Simulation summary

## TaMo$_4$Se$_{10}$ (space group #1), at 1.5 GPa
r²SCAN+D3(BJ) results
average volume per atom: 19.9 A^3/atom

## NiPd$_5$Au$_6$ (space group #71)
r²SCAN results
average volume per atom: 15.9 A^3/atom

## Cs3TeSe (space group P-6)
r²SCAN+rVV10 results
average volume per atom: 46.9 A^3/atom

## K$_3$Th$_2$PuSe$_6$ (space group #12)
r²SCAN+rVV10 results
average volume per atom: 30.1 A^3/atom

## Ca2TeF2 (space group Fmmm)
PET-MAD-S 1.6+D3(BJ) (machine-learned potential) results
average volume per atom: 19.3 A^3/atom

## La$_2$YScO (space group #123)
r²SCAN+rVV10 results
average volume per atom: 24.9 A^3/atom

## PbTiS3 (space group Pm-3m)
r²SCAN results
average volume per atom: 21.6 A^3/atom

## Zr$_3$SeCl$_7$ (space group #156)
r²SCAN+rVV10 results
average volume per atom: 25.5 A^3/atom

## C7H4O2SZn (space group C2/c)
r²SCAN+rVV10 results
average volume per atom: 11.7 A^3/atom

## α-Sr$_2$VO$_4$ (space group #139), -0.75% biaxial strain in the (001) plane
PBEsol results
average volume per atom: 12.8 A^3/atom
measured: unstrained Sr2VO4 (I4/mmm): volume = 13.22 Å³/atom (diffraction)

## CoNi$_3$Si$_4$ (space group #146), +1% biaxial strain in the (11-20) plane
MACE-MPA-0 (machine-learned potential) results
average volume per atom: 11.2 A^3/atom

## rhombohedral Rb2PbMnI6 (space group R-3)
r²SCAN+U+rVV10 results
average volume per atom: 42.0 A^3/atom